manganese telluride MnTe<sub>2</sub> [R-3m]
functional: r2SCAN meta-GGA
remark: doubtful: it includes the strain energy of another functional's geometry
formation energy: -0.41 eV per atom
experiment: MnTe2 (Pa-3): formation enthalpy = -124.7 kJ/mol (powder, 298 K, EMF with liquid electrolyte)

cubic NaF (100)/SiO<sub>2</sub> (001) (P4<sub>1</sub>2<sub>1</sub>2) junction
functional: r2SCAN+rVV10
shortest distance across: 1.62 Å

WNbSSe<sub>3</sub> [P3m1], at 8 GPa
functional: HSE06+D3(BJ)
volume: 17.4 Å³ per atom

intermetallic BaPtAuIn [R3m]
functional: r2SCAN meta-GGA
nearest neighbours (Pt–In): 2.73 Å
nearest neighbours (Au–In): 2.83 Å
nearest neighbours (Ba–Pt): 3.30 Å

intermetallic ZrZnAl<sub>2</sub> [P4/mmm]
functional: PET-OMat-S (machine-learned potential)
lowest optical phonon at the zone centre (negative if imaginary): 135.2 cm⁻¹

iron cobalt silicide Fe<sub>3</sub>Co<sub>9</sub>Si<sub>4</sub> [Cmmm]
functional: r2SCAN meta-GGA
formation energy: -0.38 eV per atom

thulium molybdenum silicide Tm<sub>2</sub>Mo<sub>3</sub>Si<sub>4</sub> [P2<sub>1</sub>/c], (100) face, top layer Si, then Tm
functional: r2SCAN meta-GGA
outer atoms move out from slab middle (Si): -0.02 Å

intermetallic Mn<sub>3</sub>Ga, (10-10)-oriented slab, roughly 9 Å in thickness, outermost Ga sites occupied by Zn
functional: HSE06 hybrid DFT
remark: doubtful: the cells may be in different spin or electronic states, so their differences needn't come from the stated change
density of states within about 0.2 eV of the Fermi level: 0.408 states/eV per atom
spin polarisation near the Fermi level: -20.64 %

LaAsOSe2 [P4/nmm]
functional: r2SCAN+rVV10
electrons per atom (filled shells, La 5d): 1.3
band centre from the valence band top (filled shells, La 5d): -3.13 eV
electrons per atom (filled shells, La 4f): 0.2
band centre from the valence band top (filled shells, La 4f): -2.18 eV
electrons per atom (filled shells, As 4s): 1.9
band centre from the valence band top (filled shells, As 4s): -10.48 eV

hafnium zirconium tin nitride HfZrSnN [P-6m2]
functional: HSE06 hybrid DFT
remark: doubtful: it includes the strain energy of another functional's geometry
formation energy: -1.12 eV per atom

silver gold nickel antimonide AgAuNiSb [P3m1]
functional: RPA@r2SCAN
remark: doubtful: it includes the strain energy of another functional's geometry
formation energy: 0.23 eV per atom

lead chromium fluoride Pb<sub>2</sub>CrF<sub>6</sub> [P-1]
functional: HSE06 hybrid DFT
calculated least direct gap: 3.79 eV
calculated band gap with spin-orbit coupling: 3.44 eV

terbium holmium sulfide TbHo<sub>3</sub>S<sub>6</sub> [P2<sub>1</sub>/m], Mg<sub>Tb</sub> center, in the growth limit that most favours this defect
functional: r2SCAN with HSE06 band edges
remark: further charges may be stable
formation energy with Fermi level in mid gap: 1.08 eV

CuP<sub>3</sub>O<sub>8</sub> [C2/m], electron transport
functional: HSE06 + SOC
highest power factor over relaxation time (with a coefficient of at least 100 microvolt per K, 300 K): 3.6 ×10¹⁰ W/(m K² s)
highest power factor over relaxation time (with a coefficient of at least 100 microvolt per K, 600 K): 13 ×10¹⁰ W/(m K² s)

chalcopyrite MgGeAs<sub>2</sub>, Sb<sub>Ge</sub> center
functional: DD-RSH-CAM
zero phonon line (hole capture at charge 0): 1.49 eV
relaxation energy (hole capture at charge 0): 0.31 eV
mean phonon energy (hole capture at charge 0): 20 meV
lower bound on the Huang Rhys factor (hole capture at charge 0): 15.2
classical barrier to nonradiative capture (hole capture at charge 0): 1.14 eV
emission peak if radiative (hole capture at charge 0): 1.18 eV

potassium strontium niobium chloride K<sub>2</sub>SrNb<sub>6</sub>Cl<sub>18</sub> [R-3], temperature: 300 K
functional: r2SCAN meta-GGA
lattice thermal conductivity: 0.71 W/(m K)
isotopically pure lattice thermal conductivity: 0.71 W/(m K)
lattice thermal conductivity in 100 nm grains: 0.57 W/(m K)
lattice thermal diffusivity: 0.46 mm²/s
isochoric heat capacity: 1.55 MJ/(m³ K)
heat capacity weighted anharmonic linewidth percent of frequency: 3.9

BaI2 [P-62m]
functional: r2SCAN+rVV10
hole mass (in the ab plane): 2.0 m_e
hole mass (along c): 1.4 m_e

SiS<sub>2</sub> [P2<sub>1</sub>/c], electron transport
functional: HSE06 + SOC
highest power factor over relaxation time (300 K): 13 ×10¹⁰ W/(m K² s)
highest power factor over relaxation time (600 K): 36 ×10¹⁰ W/(m K² s)
highest power factor over relaxation time (900 K): 58 ×10¹⁰ W/(m K² s)

(11-21) intermetallic HfSn<sub>2</sub> surface [P6<sub>2</sub>22], top layer HfSn<sub>2</sub>, then HfSn<sub>2</sub> and HfSn<sub>2</sub>
functional: r2SCAN meta-GGA
tensile surface stress averaged over directions: 1.1 N/m

calcium iridium silicide CaIr<sub>3</sub>Si<sub>7</sub> [R-3c]
functional: r2SCAN meta-GGA
mean interband ε2 from 800 to 2500 nm: 13

strontium gadolinium copper selenide SrGdCuSe<sub>3</sub> [Pnma]
functional: r2SCAN+rVV10
remark: without LO-TO splitting
highest zone-center phonon: 205 cm⁻¹

luzonite-type In<sub>0.25</sub>Ga<sub>0.75</sub>As, V<sub>In</sub> center, in the growth limit that most favours this defect
functional: r2SCAN+rVV10 with HSE06 band edges
remark: further charges may be stable
formation energy with Fermi level in mid gap: 2.72 eV

monazite LaCrO4, O-site Cl (ClO) (site 1 of 4), site fraction 1/16
functional: vdW-DF2
remark: doubtful: it includes the strain energy of another functional's geometry
substitution energy: 2.01 eV

SrGeO<sub>3</sub> [P-1]
functional: r2SCAN meta-GGA
volume: 15.1 Å³ per atom
experiment: volume = 15.06 Å³/atom (diffraction)

thallium strontium aluminum fluoride TlSrAlF<sub>6</sub> [Imma]
functional: r2SCAN meta-GGA
energy above hull: 30 meV/atom
cohesive energy: 4.97 eV/atom
density: 5.07 g/cm³
formation energy with spin-orbit coupling: -3.536 eV/atom

LaTaON2 [Pna21]
functional: r2SCANh
volume: 13.2 Å³ per atom

rock salt InP [Fm-3m], (001)-plane biaxial strain: -1.5%, cell clamped out of plane
functional: AM05
density of states within about 0.2 eV of the Fermi level: 0.528 states/eV per atom
mean Fermi velocity: 7.451 10⁵ m/s
energy relative to the unstrained cell: 5.828 meV/atom
mean in-plane stress, positive in tension: -3.312 GPa

potassium magnesium antimonide KMgSb [P4/nmm], hole transport
functional: r2SCAN + SOC
Seebeck coefficient at 600 K (doping 1e+18 per cm³): 589 μV/K
Seebeck coefficient at 600 K (doping 1e+19 per cm³): 392 μV/K
Seebeck coefficient at 600 K (doping 1e+20 per cm³): 204 μV/K
Seebeck coefficient at 600 K (doping 1e+21 per cm³): 76 μV/K

yttrium ruthenium antimonide Y<sub>5</sub>Ru<sub>2</sub>Sb [I4/mcm]
functional: r2SCAN meta-GGA
permittivity at 633 nm (ε1): 0.24
permittivity at 633 nm (ε2): 20

W<sub>3</sub>Pt gate electrode on a-Al<sub>2</sub>O<sub>3</sub>
functional: r2SCAN meta-GGA
remark: a learned potential made the glass; this method failed a lab check: effective work function on HfO₂
effective work function: 4.565 eV

AlLi<sub>3</sub>SiO<sub>5</sub> [Pna2<sub>1</sub>]
functional: r2SCAN meta-GGA
shear modulus: 57.6 GPa
Young's modulus: 142 GPa
Poisson ratio: 0.24
density: 2.63 g/cm³
hydrostatic bulk modulus: 89.8 GPa
universal anisotropy index: 0.07

C<sub>12</sub>H<sub>16</sub>NiO<sub>2</sub>S<sub>8</sub> [P-1]
functional: HSE06 hybrid DFT
calculated least direct gap: 0.96 eV
calculated band gap with spin-orbit coupling: 0.96 eV